| Compound | Space group | System | experiment | Theory | Remark | Result |
|---|---|---|---|---|---|---|
| CaAu₂Bi | Fm3̄m | - | - | r2SCAN meta-GGA | - | plasma energy ħω_p 6.41 eV; root mean square (RMS) electron velocity on the Fermi surface 8.36 ×10⁵ m/s; product of resistivity and mean free path 10.9 ×10⁻¹⁶ Ω m² |
| Li₂FeGaO₄ | P2/m | - | - | r2SCAN+U shifted to the HSE06 gap | - | optical absorption edge at 1 μm⁻¹ (direct transitions only) 3.82 eV; calculated absorption onset energy minus bandgap 0.72 eV; optical absorption edge at 10 μm⁻¹ (direct transitions only) 4.61 eV; direct absorption coefficient at 589 nm 0.00 per μm; ideal solar cell efficiency for a 0.5 μm thick absorber with direct absorption only 0.7 % |
| YAg₂InO₄ | P3̄m1 | 300 K | - | r2SCAN meta-GGA | - | median heat-carrier MFP 56 nm; median group speed of heat-conducting phonon modes 2.9 km s⁻¹; median lifetime of the phonons responsible for heat conduction 18 ps |
| interface of In₀.₅Al₀.₂₅Ga₀.₂₅As with GaAs₁₋ₓSbₓ (x = 0.625), strained to InP (001) | - | - | - | HSE06 + spin-orbit coupling | - | conduction band step from In₀.₅Al₀.₂₅Ga₀.₂₅As to GaAs₀.₃₇₅Sb₀.₆₂₅ 0.279 eV; valence band step from GaAs₀.₃₇₅Sb₀.₆₂₅ to In₀.₅Al₀.₂₅Ga₀.₂₅As -0.644 eV; calculated Eg(In₀.₅Al₀.₂₅Ga₀.₂₅As) 1.01 eV; calculated Eg(GaAs₀.₃₇₅Sb₀.₆₂₅) 0.648 eV |
| Ni₂AgCuIn₂ | P3m1 | under biaxial strain of -2% in the (112̄0) plane | - | SevenNet-l3i5 (machine-learned potential) | - | elastic strain energy 4.804 meV atom⁻¹; avg. in-plane stress (+ = tension) -2.555 GPa |
| BiMn₇O₁₂ | Cm | - | - | r2SCAN+U | - | atomic volume 10.5 Å3/atom |
| YRhIrSi₂ | I4̄m2 | - | - | r2SCAN meta-GGA | - | average atomic basin volume of yttrium from Bader analysis 14.5 Å³; average atomic basin volume of rhodium from Bader analysis 18.4 Å³; average atomic basin volume of iridium from Bader analysis 22.4 Å³; average atomic basin volume of silicon from Bader analysis 13.2 Å³ |
| PuGe | Pnma | - | - | DFT-LDA | - | near-Fermi-level density of states (DOS, window half-width ≈ 0.4 eV) 2.467 states/eV per atom; spin polarization near the Fermi level 75.98 %; largest local magnetic moment (spin contribution) 4.893 Bohr magnetons |
| marcasite-type ruthenium dinitride | - | - | - | r2SCAN meta-GGA | - | phonon cutoff frequency 1046 cm⁻¹; arithmetic mean of the phonon frequencies 467 cm⁻¹; Debye temperature from the first moment of the phonon density of states 896 K; largest gap in the vibrational density of states (VDOS) 194 cm⁻¹; ZPE 86.9 meV atom⁻¹; specific heat at constant volume at 298 K 0.385 J g⁻¹ K⁻¹ |
| LaPuCl6 | P-6 | - | - | r2SCAN+U | - | formation enthalpy -2.62 eV/atom |
| CuCoHfS₄ | Imma | - | - | r2SCAN meta-GGA | - | bulk modulus B 101 GPa |
| Ba₂Zn₂ClF₇ | P2₁/m | (100) face | - | r2SCAN meta-GGA | - | E_vac − E_VBM 6.87 eV |
| hexagonal hafnium diboride | - | - | volume 9.90 Å³/atom (diffraction) | DFT (PBEsol) | - | atomic volume 9.7 Å3/atom |
| KCaPuBr₆ | P3̄1c | - | - | r2SCAN+rVV10 shifted to the HSE06 gap | - | RI (long-wavelength limit) 1.67; high-frequency dielectric constant 2.80; RI at 589 nm 1.70; static electronic birefringence 0.021; double refraction for 589 nm light 0.023; Abbe's number 45 |
| MgCu₃Zn₃ | P6₃/m | - | - | r2SCAN meta-GGA | - | zz component of the Mg electric-field-gradient tensor in its principal axis system -0.31 ×10²¹ V/m²; Mg quadrupolar asymmetry parameter ηQ 0.00; magnitude of the Mg quadrupole coupling constant 1.49 MHz; highest-frequency Mg NQR line 0.448 MHz; zz component of the Cu electric-field-gradient tensor in its principal axis system 1.54 ×10²¹ V/m²; Cu quadrupolar asymmetry parameter ηQ 0.49 |
| rock-salt RaSe | Fm-3m | - | - | HSE06 hybrid DFT | - | calculated energy gap 3.06 eV |
| K₂(HF)₄(HF₂)F | P2₁/c | - | - | r2SCAN meta-GGA | - | first moment of the normalized potassium partial phonon density of states 123 cm⁻¹; first moment of the normalized hydrogen partial phonon density of states 1485 cm⁻¹; first moment of the normalized fluorine partial phonon density of states 237 cm⁻¹ |
| TlCeCu₂F₈ | I422 | - | - | r2SCAN+U | - | net magnetization 0.08 μB/atom |
| Y₄InTe₃ | Cmmm | - | - | r2SCAN meta-GGA | - | bulk modulus B 57 GPa |
| Y₃ZnCd₂In₆ | C2/m | - | - | HSEsol+SOC | - | atomic volume 22.7 Å3/atom |
| Cr₃SCl₇ | P3m1 | - | - | r2SCAN+U+rVV10 | - | absolute difference between majority- and minority-spin VBM energies 0.46 eV; E_CBM(opposite spin) − E_CBM 0.85 eV |
| Fe₃Pb₂ | R3̄m | - | - | r2SCAN+DMFT at 600 K with a fixed double counting | - | DMFT magnetic-ion character of the band-edge states (lesser of the two edge values, 0 if there is no gap or a broad band defines it) 0.00 % |
| Zr₁₀NiSnSb₄ | I422 | - | - | r2SCAN meta-GGA | - | total DOS at the Fermi energy calculated with SOC 0.71 per eV per atom |
| SrSn(PO4)2 | C2/c | Sn on Sr's site | - | r2SCAN with HSE06 band edges | further charges may be stable | number of unpaired spins in charge state +2 0.00; number of unpaired spins in charge state +1 1; number of unpaired spins in charge state 0 0.00 |
| amorphous Ba2Ta2O7 on GaN | - | - | - | r2SCAN with hybrid band edges | a learned potential made the glass; this method failed a lab check: barrier for electrons | ΔEc (Ba₂Ta₂O₇ relative to GaN) 1.898 eV |
| ZrS3 | Cmcm | - | - | r2SCAN + spin-orbit coupling | The undoped crystal's own electrons and holes change the coefficient by 10 μV/K or more up to 10¹⁸ per cm³ at 900 K, and the second set's often at heavier doping and lower temperature too. Those values hang on the gap, and on giving electrons and holes the same relaxation time. r2SCAN usually makes a gap too narrow. HSE06 gives these bands a gap of 1.82 eV | intrinsic Seebeck coefficient at 900 K with DOS scattering -636 μV K⁻¹ |
| Sr₂Ca₃Rh₂ | C2/m | - | - | r2SCAN meta-GGA | - | C46 -1.4 GPa |
| Hf3ZrGe2 | Fmm2 | - | - | r2SCAN meta-GGA | - | bulk modulus B 138 GPa |
| 2H-tungsten disulphide | P6₃/mmc | vacancy on the W sublattice, in the growth limit that most favours this defect | - | r2SCAN+rVV10 with HSE06 band edges | - | defect formation energy at the valence band maximum (q = -2) 5.51 eV; defect formation energy at the valence band maximum (q = -3) 7.10 eV; defect formation energy at the valence band maximum (q = -4) 8.87 eV |
| ordered ZnIn₀.₅Al₁.₅Se₄ | P4̄ | - | - | r2SCAN+rVV10 | - | bulk modulus B 45 GPa |
| ordered AgGaSe₀.₅S₁.₅ | C2 | - | - | HSE06 hybrid DFT | - | calculated min. direct gap 2.03 eV |
| La₂GeS₅ | Pbam | - | - | r2SCAN meta-GGA | - | interband contribution to ε2 at 0.5 eV 3.9; interband contribution to ε2 at 0.75 eV 3.7; interband contribution to ε2 at 1 eV 5.1; interband contribution to ε2 at 1.25 eV 4.6; interband contribution to ε2 at 1.5 eV 4.0; interband contribution to ε2 at 2 eV 4.6 |